Computed values

r2SCAN+D3(BJ) predicts that beta-gallium monoselenide has a lowest optical phonon at the zone centre (negative if imaginary) of 17.91 cm⁻¹.
r2SCAN+rVV10 gives the PdS(001) [P42/m]/BaSnO3(100) [Pm-3m] interface a work of separation of 1.23 J/m², a shortest distance across of 2.08 Å and an interface dipole of 0.626 eV.
r2SCAN+rVV10 predicts that gallium monotelluride (C2/m) has a nearest neighbours (Ga–Ga) of 2.42 Å and a nearest neighbours (Ga–Te) of 2.68 Å.
DFT-PBEsol gives the titanium cadmium carbide Ti5Cd2C3 (R-3m) a phonon-limited resistivity at 300 K of 18 μΩ cm.
DFT-r2SCAN predicts that Sr4Pt2Au (R-3m) has an elastic constant (C11) of 63.6 GPa, an elastic constant (C12) of 30.3 GPa, an elastic constant (C13) of 32.9 GPa, an elastic constant (C33) of 57.6 GPa, an elastic constant (C44) of 23.1 GPa and an elastic constant (C14) of 6.8 GPa.
DFT (LDA) predicts that the iron molybdenum boride FeMoB2 (Amm2) (remark: doubtful: it includes the strain energy of another functional's geometry) has a formation energy of -0.4 eV/atom.
DFT-r2SCAN predicts that the ruthenium zinc boride Ru2ZnB (Cmcm) has a wavelength (dip in reflectance) of 720 nm and a reflectance (dip in reflectance) of 48 %.
r2SCAN+U predicts that CoSb2O4 (P42/m) has a Neel temperature of 32 K, a mean field temperature of 53 K, a Curie Weiss temperature of 16 K, a magnon bandwidth of 16 meV and a fastest magnon speed of 2.1 km/s. When CoSb2O4 (P42/mbc) is measured, the Néel temperature is 79 K.